Reported measurements

| compound | volume of the unit cell [Å³], measured |
|---|---|
| MoP (WC type, P-6m2, 2 atoms per cell) | 29 |
| EuRu4P12 (Im-3, 34 atoms per cell, X-ray diffraction) | 520 |
| NiSe (P63/mmc, 4 atoms per cell, single crystal, single-crystal X-ray diffraction) | 62 |
| Mn2Sb (Cu2Sb type, P4/nmm, 6 atoms per cell) | 109 |
| KAsO2 (Pbcm, 16 atoms per cell, diffraction) | 288 |
| YbBiPt (MgAgAs type, F-43m, 12 atoms per cell) | 287 |
| BH4NF4 (Pnma, 40 atoms per cell, diffraction) | 375 |
| Sr2FeO3F (P4/nmm, 14 atoms per cell) | 197 |
| Mn3Sb (Pm-3m, Z = 1, diffraction) | 64 |
| C3H9O5N (P212121, 72 atoms per cell, 150 K, diffraction) | 588 |
| NiTe (NiAs type, P63/mmc, Z = 2, X-ray diffraction) | 74 |
| KNdS2O8 (P21/c, 48 atoms per cell, diffraction) | 653 |
| MnAs2S2O4F12 (Fdd2, Z = 8, diffraction) | 2490 |
| Cs3Lu2Cl9 (Cs3Tl2Cl9 type, R-3c, hexagonal axes, 84 atoms per cell, Guinier powder diffraction) | 2650 |
| Ba5Ta4O15 (P-3m1, 24 atoms per cell, 298 K, diffraction) | 343 |
| ThO2 (C1 (fluorite), Fm-3m, 12 atoms per cell) | 174 |
| USb (NaCl type, Fm-3m, Z = 4) | 237 |
| C10H8Cl3NOS (P-1, 48 atoms per cell, 298 K, diffraction) | 618 |
| NaFe2Mo3O12 (P-1, Z = 2, 293 K, diffraction) | 516 |
| MnNiSi (hexagonal Ni2In type, P63/mmc, Z = 2, 1273 K) | 76 |
| Pu (P21/m, 8 atoms per cell, diffraction) | 160 |
| Tl3PO4 (P63, 16 atoms per cell) | 310 |
| NaLi5Sn4 (R3m, hexagonal axes, Z = 3, diffraction) | 609 |
| NaNdS2 (α-NaFeO2 type, R-3m, hexagonal axes, Z = 3, X-ray diffraction) | 290 |